{"compound": "SrMnIrO₆", "space_group": "P312, trigonal", "method": "r²SCAN+U", "hole mass (in the ab plane) [m_e]": 2.4, "hole mass (along c) [m_e]": 20}
{"compound": "Ir₂NiGa", "space_group": "Fm3̄m, cubic", "method": "r²SCAN", "permittivity at 633 nm (ε1)": 3.6, "permittivity at 633 nm (ε2)": 31}
{"compound": "ZrPtAl", "space_group": "P6̄2m, hexagonal", "method": "r²SCAN", "rms displacement along one axis at 0 K (Zr) [Å]": 0.037, "rms displacement along one axis at 0 K (Pt) [Å]": 0.031, "rms displacement along one axis at 0 K (Al) [Å]": 0.049}
{"compound": "LaAg₄Al₈", "space_group": "I4/mmm, tetragonal", "method": "r²SCAN", "remark": "metallic, and in good metals electrons carry most of the heat", "bulk over shear modulus": 1.92, "longitudinal sound speed [km/s]": 5.32, "transverse sound speed [km/s]": 2.95, "mean sound speed [km/s]": 3.28, "Debye temperature [K]": 374, "minimum lattice thermal conductivity [W/(m K)]": 0.91}
{"compound": "BaHfP₂", "space_group": "R3̄m, rhombohedral", "method": "SCAN+rVV10", "volume [Å³/atom]": 24.1}
{"compound": "tantalum carbide", "space_group": "P6₃/mmc, hexagonal", "method": "r²SCAN+rVV10, from the optical spectrum", "plasma energy of the free electrons [eV]": 3.97, "observed": "TaC (Fm-3m): plasma energy 7.9 eV (fit to optical phase data)"}
{"compound": "MgLaPt₂Al₂", "space_group": "P3̄m1, trigonal", "method": "HSE06", "lowest optical phonon at the zone centre (negative if imaginary) [cm⁻¹]": 68.32}
{"compound": "Ba2Si", "space_group": "Pnma", "system": "(210) surface", "method": "r²SCAN", "surface energy [J/m2]": 0.55}
{"compound": "Co–Mo–P glass (71 at.% Co, 8 at.% Mo and 21 at.% P)", "method": "r²SCAN", "remark": "a learned potential made the glass", "harmonic heat capacity (100 K) [J/(g K)]": 0.224, "harmonic heat capacity (150 K) [J/(g K)]": 0.309, "harmonic heat capacity (200 K) [J/(g K)]": 0.357, "harmonic heat capacity (250 K) [J/(g K)]": 0.384, "harmonic heat capacity (300 K) [J/(g K)]": 0.401, "harmonic heat capacity (400 K) [J/(g K)]": 0.419}
{"compound": "HfNb(PO₄)₃", "space_group": "R3c, rhombohedral", "system": "valence-band holes", "method": "r²SCAN + spin-orbit coupling", "remark": "The holes are so heavy that they may hop rather than move in bands, which the calculation assumes", "Seebeck coefficient at 600 K (doping 1e+18 per cm³) [μV/K]": 804, "Seebeck coefficient at 600 K (doping 1e+19 per cm³) [μV/K]": 606, "Seebeck coefficient at 600 K (doping 1e+20 per cm³) [μV/K]": 407, "Seebeck coefficient at 600 K (doping 1e+21 per cm³) [μV/K]": 208}
{"compound": "Hf₂V₃Cr", "space_group": "R3̄m, rhombohedral", "method": "r²SCAN", "density [g/cm³]": 9.46}
{"compound": "Mo₃SSe₄Te", "space_group": "Cm, monoclinic", "system": "-3.6% biaxial strain in the (100) plane, other dimensions held", "method": "rVV10", "remark": "without LO-TO splitting", "top optical phonon [cm-1]": 387}